tetragonal barium titanium oxide in P4mm, #99, ε_[001] = +0.5%, uniaxial by MACE-MPA-0 (machine-learned potential) → lowest optical phonon at the zone centre (negative if imaginary) -143.4 cm⁻¹
CrB-type NbB in Cmcm, -1% uniaxial strain along [010] by DFT (PBEsol) → lowest optical phonon at the zone centre (negative if imaginary) 231.9 cm⁻¹, electron-phonon coupling constant λ 0.224, electrons' mean free path at 300 K 17.70 nm
ordered Mg0.5Zn0.5O in R3m, #160, -0.75% (0001) biaxial strain by DFT (PBEsol) → lowest optical phonon at the zone centre (negative if imaginary) 112.0 cm⁻¹
TiSiC2 in P-4m2 by PET-MAD-S 1.6 (machine-learned potential) → lowest optical phonon at the zone centre (negative if imaginary) 293.2 cm⁻¹
LaCu2 in P6/mmm, #191 by optB88-vdW → lowest optical phonon at the zone centre (negative if imaginary) 116.2 cm⁻¹
fluorite-type PtAl2 in Fm-3m by PET-OMAD-S (machine-learned potential) → lowest optical phonon at the zone centre (negative if imaginary) 239.3 cm⁻¹
Ga2AlN3 in P3m1 by DFT (PBEsol) → lowest optical phonon at the zone centre (negative if imaginary) 121.5 cm⁻¹, mean lattice thermal conductivity at 300 K 128.2 W/(m K), lattice thermal conductivity across the c axis at 300 K 145.3 W/(m K), lattice thermal conductivity along the c axis at 300 K 93.92 W/(m K), mean lattice thermal conductivity at 300 K with a single isotope of each element 142.3 W/(m K)
fluorite-type strontium dichloride, +1% (001) biaxial strain by PBE+D3(BJ) → lowest optical phonon at the zone centre (negative if imaginary) 133.2 cm⁻¹
titania (TiO2) in P3_221, #154 by DFT (PBEsol) → lowest optical phonon at the zone centre (negative if imaginary) 11.61 cm⁻¹, mean electronic relative permittivity 3.664, long-wavelength refractive index (mean over directions) 1.914, birefringence (extraordinary less ordinary index) 0.036; vs expt.: TiO2 (P42/mnm): electronic permittivity = 6.34 (average over crystal directions); TiO2 (phase not stated): refractive index = 2.58, size of the birefringence = 0.287 (single crystal)
ordered Na0.5Li0.5AlSe2 in P4/mmm, #123 by PET-OMAD-S (machine-learned potential) → lowest optical phonon at the zone centre (negative if imaginary) -75.37 cm⁻¹
zinc-blende CdTe in F-43m, +2% biaxial strain in the (001) plane by DFT-LDA → lowest optical phonon at the zone centre (negative if imaginary) 142.6 cm⁻¹
CuAl3 in R-3m, #166 by PET-OMAD-S (machine-learned potential) → lowest optical phonon at the zone centre (negative if imaginary) 103.1 cm⁻¹
WGeSi in Fdd2, #43 by DFT (PBEsol) → lowest optical phonon at the zone centre (negative if imaginary) 127.7 cm⁻¹
hexagonal close-packed rhenium by DFT (PBE) → lowest optical phonon at the zone centre (negative if imaginary) 88.63 cm⁻¹
LiBaAs in P-6m2, #187, P = 1 GPa by DFT (PBEsol) → lowest optical phonon at the zone centre (negative if imaginary) 83.88 cm⁻¹, mean lattice thermal conductivity at 300 K 3.988 W/(m K), lattice thermal conductivity across the c axis at 300 K 3.904 W/(m K), lattice thermal conductivity along the c axis at 300 K 4.158 W/(m K), mean lattice thermal conductivity at 300 K with a single isotope of each element 4.017 W/(m K)
CoPtCuAl3 in P4mm, #99 by PET-OMat-S (machine-learned potential) → lowest optical phonon at the zone centre (negative if imaginary) 79.83 cm⁻¹
ordered Ga0.5Al0.5P in P3m1, #156 by PET-MAD-S 1.6+D3(BJ) (machine-learned potential) → lowest optical phonon at the zone centre (negative if imaginary) 95.85 cm⁻¹, mean lattice thermal conductivity at 300 K 58.83 W/(m K), lattice thermal conductivity across the c axis at 300 K 63.55 W/(m K), lattice thermal conductivity along the c axis at 300 K 49.39 W/(m K), mean lattice thermal conductivity at 300 K with a single isotope of each element 60.26 W/(m K)
α-zirconium in P6_3/mmc, #194, +1% (10-10) biaxial strain by DFT (PBE) → lowest optical phonon at the zone centre (negative if imaginary) 74.40 cm⁻¹
AlB2-type scandium diboride, under biaxial strain of +1.6% in the (10-10) plane, other dimensions fixed by CHGNet 0.3.0 (machine-learned potential) → lowest optical phonon at the zone centre (negative if imaginary) 271.6 cm⁻¹
PbAg2O2 in I4_1/amd, #141 by MACE-MPA-0 (machine-learned potential) → lowest optical phonon at the zone centre (negative if imaginary) -188.7 cm⁻¹
Ag3Rh in P-6m2, #187, at the lattice parameters of Ru3Rh by DFT (PBEsol) → lowest optical phonon at the zone centre (negative if imaginary) 86.45 cm⁻¹
fluorite cadmium(II) fluoride, +1.6% (001) biaxial strain by DFT (PBEsol) → lowest optical phonon at the zone centre (negative if imaginary) 201.1 cm⁻¹
L10 AuCu, +1% (001) biaxial strain by DFT (PBEsol) → lowest optical phonon at the zone centre (negative if imaginary) 159.7 cm⁻¹
PtS in P42/mmc, at 16 GPa by DFT (PBEsol) → lowest optical phonon at the zone centre (negative if imaginary) 106.5 cm⁻¹